First-principles data

When Y2Pd2Pb (P4/mbm, No. 127) is calculated with DFT (PBEsol), the magnetization M is 0.00 μB per atom.
When Sr4O3(O2) (R-3m, No. 166) is calculated with hybrid DFT (HSE06), the calculated direct band gap is 0.72 eV.
We ran r2SCAN+rVV10 on Tl4Ba3Se5 (R-3m, No. 166) and found that its mass per unit volume is 6.45 g/cm^3, its energy above the convex hull of competing phases is 21 meV/atom and its cohesion energy is 3.86 eV atom⁻¹.
When Li2Si5O11 (C2, No. 5) is calculated with r2SCAN+rVV10, the average volume per atom is 13.5 Å³ per atom.
We ran DFT (r2SCAN) on LaNi3Mn4O12 (P1) and found that its average volume per atom is 10.7 Å³ per atom.
We ran DFT (r2SCAN) on Tl(PF6)Ar2 (P4/mbm, No. 127) and found that its formation enthalpy is -2.15 eV atom⁻¹.
We ran DFT (r2SCAN) on orthorhombic perovskite cadmium hafnate and found that its mass per unit volume is 9.05 g/cm^3, its energy above the convex hull of competing phases is 18 meV/atom and its cohesion energy is 5.96 eV atom⁻¹.
We ran PBEsol+DMFT at 600 K with a fixed double counting, paramagnetic on LuFe4P2 (P42/mnm, No. 136) (double counting: fixed, kelvin: 600) and found that its charge gap of the paramagnetic DMFT solution is 0.0 eV, its DMFT quasiparticle mass enhancement m*/mb is 2.3, its DMFT electronic specific heat coefficient per formula unit is 65.9 mJ/(mol K²), its largest dynamically screened local magnetic moment along a single axis in the paramagnetic phase (DMFT) is 1.0 Bohr magnetons and its highest DMFT-calculated instantaneous local moment along the quantization axis is 2.03 Bohr magnetons.
We ran DFT (r2SCAN) on WOsB4 (Pmmn) and found that its mass per unit volume is 12.55 g/cm^3, its cohesion energy is 7.16 eV atom⁻¹ and its N(EF) is 0.17 per eV per atom.
When LiMn3Cr2O8 (Cm, No. 8) is calculated with r2SCAN+U, the mass per unit volume is 4.57 g/cm^3 and the energy above the convex hull of competing phases is 15 meV/atom.
When (NO2)(ClF2) (P2/m, No. 10) is calculated with r2SCAN+D4, the formation enthalpy is -0.49 eV atom⁻¹.
We ran DFT (r2SCAN) on the (101) surface of Na2Pd2Ag (Immm) and found that its work function φ is 3.37 eV.
We ran DFT (PBEsol) on ilmenite-type magnesium metastannate (remark: without LO-TO splitting) and found that its highest optical phonon frequency at Γ is 615 cm-1.
We ran r2SCAN+rVV10 on KAgHgI4 (I-4, No. 82) and found that its mass per unit volume is 4.42 g/cm^3, its energy above the convex hull of competing phases is 84 meV/atom and its cohesion energy is 2.14 eV atom⁻¹.
When CaO·H2O (Pnma, No. 62) is calculated with DFT (PBE), the average volume per atom is 9.4 Å³ per atom. Experiment gives CaH2O2 (P-3m1) a volume of 10.96 Å³/atom (diffraction).
We ran r2SCAN+rVV10 on Na2ZnPb (Cmcm) and found that its magnetization M is 0.00 μB per atom.
We ran DFT (r2SCAN) on Rb2Ag2GeS4 (C2/c, No. 15) and found that its mass per unit volume is 4.06 g/cm^3, its energy above the convex hull of competing phases is -9 meV/atom and its cohesion energy is 3.35 eV atom⁻¹. Measurements on Rb2Ag2GeS4 (monoclinic) find a density of 4.159 g/cm³ (X-ray density).
When KCrP2Se7 (C2) (double counting: following, kelvin: 600) is calculated with PBEsol+DMFT at 600 K, paramagnetic, the DMFT band gap in the paramagnetic phase is 1.6 eV, the largest dynamically screened local magnetic moment along a single axis in the paramagnetic phase (DMFT) is 3.2 Bohr magnetons and the highest DMFT-calculated instantaneous local moment along the quantization axis is 3.42 Bohr magnetons.
When BiCoO3 (bismuth cobaltite) (Pnma, No. 62) is calculated with PBEsol+DMFT at 600 K, the minimum of the magnetic-ion character at the VBM and at the CBM (DMFT, 0 if gapless or if the gap is set by a wide band) is 63 % and the site-averaged persistent magnetic moment μ_Co in DMFT is 3.7 Bohr magnetons.
We ran PBEsol against the same mixture on Ta5WTe2 (P4mm, No. 99) (compare: mixture) and found that its PBEsol energy relative to the mixture of competing phases is 39 meV/atom.
When NbMo (Pm-3m, No. 221) is calculated with SevenNet-l3i5 (machine-learned potential), the formation enthalpy is -0.14 eV atom⁻¹.
When FeCr2Te4 (C2/m, No. 12) is calculated with r2SCAN+rVV10, the mass per unit volume is 6.66 g/cm^3, the energy above the convex hull of competing phases is 42 meV/atom, the cohesion energy is 3.52 eV atom⁻¹ and the N(EF) is 0.35 per eV per atom.
When MgZnO2 (P4/mmm, No. 123) is calculated with rigid-ion Morse (force field), the average volume per atom is 9.3 Å³ per atom.
We ran hybrid DFT (HSE06) on ZnCN2 (zinc cyanamide) (R-3m, No. 166) and found that its calculated direct band gap is 4.81 eV.
When BaMnSbF (P4/nmm, No. 129) is calculated with hybrid DFT (HSE06), the calculated energy band gap is 1.55 eV.
When In2GaSb3 (I-4m2, No. 119) is calculated with DFT (PBEsol), the K0 is 45 GPa.
We ran DFT (PBEsol) on UNiGe (Pnma) and found that its mass per unit volume is 12.93 g/cm^3 and its N(EF) is 1.19 per eV per atom.
When O3-type NaCrS2 (R-3m) is calculated with DFT (r2SCAN), the average volume per atom is 17.9 Å³ per atom. In the lab, it shows a volume of 17.67 Å³/atom (4 K, diffraction).
When Rb2Np3O10 (I4/mmm, No. 139) is calculated with DFT (r2SCAN), the mass per unit volume is 7.56 g/cm^3 and the cohesion energy is 5.61 eV atom⁻¹.
When BaGa2Ge2O8 (C2/c, No. 15) is calculated with DFT (r2SCAN), the electron DOS mass is 0.41 m_e, the smallest principal value of the conduction-band effective mass tensor is 0.42 m_e, the m*e along the heaviest axis is 0.43 m_e, the energy separation to the next conduction band at the CBM is 1.71 eV, the hole density-of-states effective mass is 17.98 m_e and the hole effective mass in the lightest direction is 14.38 m_e.
We ran r2SCAN+D4 on IrTeCl (R3m, No. 160) and found that its formation enthalpy is -0.45 eV atom⁻¹.
When AlBNP (P3m1, No. 156) (at 2 gigapascals) is calculated with hybrid DFT (HSE06), the calculated Eg (direct) is 2.334 eV.